Compound, Symmetry, System, Method, Remark, Computed electronic band gap [eV], expt.
Y6FeAs2, P-62m, -, HSE12, -, 0.0, -
Tl2ZrSe3, "P2_1/m, No. 11", -, HSE, -, 1.1, -
Te4O4SeS3, "Cm, No. 8", -, rVV10, -, 1.2, -
LiFeI4, "P2/m, No. 10", opposite spins on successive (100) layers, HSE03, doubtful: a label or description may not fit the structure that was computed, 0.9, -
ZnAlSbTe, "Pmm2, No. 25", -, HSE, -, 1.3, -
PdS2 (palladium disulfide), "C2/c, No. 15", -, HSE, -, 1.1, PdS2 (Pbca): band gap 0.7 eV
Ba2Cu2USe5, C2/m, -, HSE, -, 1.4, -
SeO3 (selenium(VI) oxide), "Cmcm, No. 63", under 4 GPa, DD-PBE0, -, 5.5, -
AlB2-type scandium diboride, -, "ε_biax = +1.6% in the (0001) plane, all other strains zero", DFT-LDA, -, 0.0, "unstrained ScB2 (P6/mmm): band gap 0 eV (a metal, no gap)"
Cs2ZrBi2, "Ibam, No. 72", -, HSE, -, 0.6, -
NaAsSe3, "C2/m, No. 12", -, HISS+SOC, -, 2.0, -
GeOsSe, Pmn21, -, DD-RSH-CAM with spin-orbit coupling, -, 0.9, -